Calculated properties

1. Zn3WN4 (space group Pmn21), at 600 K: r2SCAN size of cubic forces relative to harmonic forces in per cent for classical thermal motion 22, percent of heat-carrying phonon scattering due to four-phonon processes 17, coherences' conductivity κ<sub>C</sub> as a percentage of total lattice thermal conductivity 2
2. Pd2Pt5Ag (space group Pbam): r2SCAN interband part of Im ε(ω) at a photon energy of 3 eV 10, interband part of Im ε(ω) at a photon energy of 5 eV 4.6
3. Ir on F-terminated diamond(110): r2SCAN with HSE06 band edges (remark: this method failed its lab check) n-type barrier height 1.96 eV, p-type barrier height 3.33 eV
4. hexagonal BaSn<sub>3</sub>O<sub>4</sub> (space group P-62c), at 600 K: r2SCAN phonon frequency below which 50% of the heat is carried for a grain size of 100 nm 44 cm^-1, phonon frequency below which 90% of the heat is carried for a grain size of 100 nm 212 cm^-1
5. orthorhombic Y<sub>2</sub>FeSi (space group Amm2): r2SCAN density of states at the Fermi level 0.17 per eV per atom
6. orthorhombic Sn<sub>2</sub>IF<sub>3</sub> (space group Cmcm): r2SCAN (remark: has imaginary modes; without LO-TO splitting) top zone-centre optical mode 385 cm^-1
7. C5H12CdCl3N (space group Cc): r2SCAN+rVV10 mean atomic volume 10.4 Å3/atom [experimental value: volume = 11.19 Å³/atom (233 K, diffraction)]
8. monoclinic NO2 (space group P21/c): the learned potential PET-MAD, at its own relaxed structure and not DFT's volume after relaxation with a machine learning potential 13.53 Å3/atom, MLFF-predicted E<sub>form</sub> after MLFF relaxation -0.176 eV/atom, ML-potential decomposition energy (negative if stable, all structures relaxed with the same potential) -51 meV/atom [experimental value: volume = 13.54 Å³/atom (228 K, diffraction)]
9. GaAl3Sb4 (space group Pmn21): HSE06+D3 computed E<sub>g</sub> 1.35 eV
10. hexagonal Sc<sub>3</sub>SnO<sub>2</sub> (space group P6<sub>3</sub>/mmc), +2.25% shear strain between [0001] and [1-100]: r2SCAN average nearest-neighbour interatomic distance 2.355 Å, shortest Sn–neighbor distance in the first coordination shell 2.973 Å, longest center-to-vertex distance in the Sn coordination polyhedron 3.219 Å
11. orthorhombic BaSrMnSe<sub>3</sub> (space group Cmcm): r2SCAN+rVV10 c-axis hole mass m<sub>h</sub>,c 2.5 m_0, hole effective mass along [010] 5.6 m_0, effective hole mass parallel to a 20 m_0
12. monoclinic NdPO<sub>4</sub> (space group P2<sub>1</sub>/c): optB86b-vdW formation energy from the elements -3.14 eV/atom [experimental value: formation enthalpy = -1965 kJ/mol (monazite, powder, 298.15 K, high temperature drop solution calorimetry)]
13. orthorhombic Sr(VO)<sub>2</sub>(PO<sub>4</sub>)<sub>2</sub> (space group Fdd2): r2SCAN+U shifted to the HSE06 gap long-wavelength refractive index 1.88, ion-clamped dielectric constant 3.54, real part of the complex refractive index at 589 nm 1.92, static electronic birefringence 0.158, birefringence at a wavelength of 589 nm 0.175, Abbe coefficient 30
14. trigonal Tl<sub>2</sub>Zr(PO<sub>4</sub>)<sub>2</sub> (space group P-3): r2SCAN with spin–orbit coupling valence-band spin-splitting energy 0.00 meV, valence-band linear Rashba/Dresselhaus spin-splitting coefficient 0.00 eV Å, conduction-band spin splitting 0.00 meV, conduction-band spin-splitting constant α 0.00 eV Å
15. trigonal Ag<sub>2</sub>Cu<sub>7</sub> (space group P-31m), on the lattice of Ni2Cu7: PBEsol electronic density of states near the Fermi level (within about 0.2 eV) 0.257 states/eV per atom, G<sub>H</sub> 86.92 GPa, Hill Young's modulus E<sub>H</sub> 237.0 GPa, single-crystal elastic constant C11 458.2 GPa, single-crystal elastic constant C12 246.7 GPa, single-crystal elastic constant C13 184.6 GPa
16. tetragonal La<sub>2</sub>Ir<sub>4</sub>CuGa<sub>3</sub> (space group P-4m2): r2SCAN ρλ along the worst axis 54.1 ×10⁻¹⁶ Ω m²